Calculated properties

Compound	Space group	Functional	Remark	Result	lab value
AgAuCl4 (silver tetrachloroaurate)	C2/c	DFT-HSE06	-	theoretical min. direct gap 1.78 eV; theoretical band gap in the presence of spin-orbit coupling 1.83 eV; theoretical SOC-corrected minimum direct gap 1.83 eV	-
AcCeTl2S4	P2/m	DFT-HSE06	-	theoretical min. direct gap 2.81 eV	-
ZnBaCl4	Pnna	r²SCAN+rVV10	-	theoretical min. direct gap 5.36 eV	-
Au2In2Se3S	C2	DFT-HSE06	-	theoretical min. direct gap 2.17 eV; theoretical band gap in the presence of spin-orbit coupling 1.94 eV; theoretical SOC-corrected minimum direct gap 2.14 eV	-
Ca2HoSbO6	R3	DFT-HSE06	4f levels left out	theoretical min. direct gap 5.83 eV; theoretical band gap in the presence of spin-orbit coupling 5.57 eV; theoretical SOC-corrected minimum direct gap 5.82 eV	-
Ag3VO4 (silver orthovanadate)	P212121	HSEsol	-	theoretical min. direct gap 2.12 eV; density 6.35 g/cm³; formation energy ΔE_cp relative to the most competing phases 56 meV per atom	-
HoCs3Sb2	Ibam	DFT-HSE06	4f levels left out	theoretical min. direct gap 1.41 eV; theoretical band gap in the presence of spin-orbit coupling 1.38 eV; theoretical SOC-corrected minimum direct gap 1.38 eV	-
TiNiCa3O6	R-3c	r²SCAN+U	-	theoretical min. direct gap 3.47 eV	-
AlMg2AgTe4	I-42m	GW (G0W0@r²SCAN)	-	theoretical min. direct gap 3.18 eV; QP renormalization factor Z_VBM 0.78; Z_CBM 0.80; theoretical band gap in the presence of spin-orbit coupling 2.99 eV; theoretical SOC-corrected minimum direct gap 2.99 eV	-
USc3Tl3Se8	R-3m	DFT-HSE06	-	theoretical min. direct gap 1.62 eV	-
C10H4F2O2S	Pnma	DFT-HSE06	-	theoretical min. direct gap 4.60 eV; theoretical band gap in the presence of spin-orbit coupling 4.33 eV	-
Na5Ni2C2O14P2	Pm	DFT-HSE06	-	theoretical min. direct gap 1.23 eV	-
zircon-type holmium orthovanadate	-	GW (G0W0@r²SCAN)	4f levels left out	theoretical min. direct gap 5.20 eV; QP renormalization factor Z_VBM 0.75; Z_CBM 0.76	band gap = 3.79 eV (optical absorption)
KAgF3 (potassium trifluoroargentate(II))	Pnma	DFT-HSE06	-	theoretical min. direct gap 2.09 eV	-
Nd(HSeO3)(SeO3)·2H2O	P212121	DFT-HSE06	4f levels left out	theoretical min. direct gap 6.11 eV	-
HgSn(BO3)2	R-3	r²SCANh	-	theoretical min. direct gap 3.61 eV; theoretical band gap in the presence of spin-orbit coupling 3.27 eV; density 6.63 g/cm³; formation energy ΔE_cp relative to the most competing phases 8 meV per atom	-
GdI3 (gadolinium(III) iodide)	C2/m	DFT-HSE06	-	theoretical min. direct gap 3.51 eV; theoretical band gap in the presence of spin-orbit coupling 3.03 eV	-
V2BaSiO8	P-3	DFT-r2SCAN	-	theoretical min. direct gap 3.76 eV	-
C8H6Mn2O6S3	P21/m	r²SCAN+rVV10	-	theoretical min. direct gap 2.44 eV	-
C22H40N10O8	P-1	r²SCAN+rVV10	-	theoretical min. direct gap 4.09 eV	-
Ca2PbSnCl8	P2/m	DFT-HSE06	-	theoretical min. direct gap 4.05 eV; theoretical band gap in the presence of spin-orbit coupling 3.57 eV; theoretical SOC-corrected minimum direct gap 3.59 eV	-
LiBF4·H2O	Pnna	DFT-HSE06	-	theoretical min. direct gap 9.42 eV; theoretical band gap in the presence of spin-orbit coupling 9.42 eV	-
VAg2I3O11	Pbca	RPBE	it relaxed far from the starting structure	theoretical min. direct gap 1.60 eV	-
LiTcO4 (lithium pertechnetate)	P21/c	DFT-HSE06	-	theoretical min. direct gap 4.68 eV	-